PET-OMAD-S (machine-learned potential) gives trigonal molybdenum hafnium carbide (MoHfC2) (space group P-3m1) a frequency of the lowest Γ-point optical mode (negative values denote imaginary frequencies) of 115.1 cm⁻¹, a mean linear thermal expansivity at 300 K of 8.718 ×10⁻⁶ K⁻¹, a CTE perpendicular to c at 300 K of 12.12 ×10⁻⁶ K⁻¹, a linear thermal expansion coefficient parallel to the c axis at 300 K of 1.907 ×10⁻⁶ K⁻¹, a macroscopic Grüneisen parameter at 300 K of 2.417 and a Cp (300 K) of 79.52 J/(mol K).

DFT-PBEsol gives rhombohedral NaNCO (space group R3m) a frequency of the lowest Γ-point optical mode (negative values denote imaginary frequencies) of 116.8 cm⁻¹, a mean linear thermal expansivity at 300 K of 37.98 ×10⁻⁶ K⁻¹, a CTE perpendicular to c at 300 K of 52.78 ×10⁻⁶ K⁻¹, a linear thermal expansion coefficient parallel to the c axis at 300 K of 8.370 ×10⁻⁶ K⁻¹, a macroscopic Grüneisen parameter at 300 K of 1.304 and a Cp (300 K) of 75.56 J/(mol K). Measurements on it find a heat capacity of 86.6 J/(mol K) (298 K).

DFT-PBEsol gives hexagonal SiSn (space group P-6m2) a frequency of the lowest Γ-point optical mode (negative values denote imaginary frequencies) of 44.23 cm⁻¹, a mean linear thermal expansivity at 300 K of 3.960 ×10⁻⁶ K⁻¹, a CTE perpendicular to c at 300 K of 3.609 ×10⁻⁶ K⁻¹, a linear thermal expansion coefficient parallel to the c axis at 300 K of 4.663 ×10⁻⁶ K⁻¹, a macroscopic Grüneisen parameter at 300 K of 0.527 and a Cp (300 K) of 44.78 J/(mol K).

PET-OMAD-S (machine-learned potential) gives Ga4NAs3 (space group P-43m) a frequency of the lowest Γ-point optical mode (negative values denote imaginary frequencies) of 85.87 cm⁻¹, a mean linear thermal expansivity at 300 K of 5.250 ×10⁻⁶ K⁻¹, a macroscopic Grüneisen parameter at 300 K of 0.670, a Cp (300 K) of 180.48 J/(mol K) and a S(298.15 K) of 240.40 J/(mol K).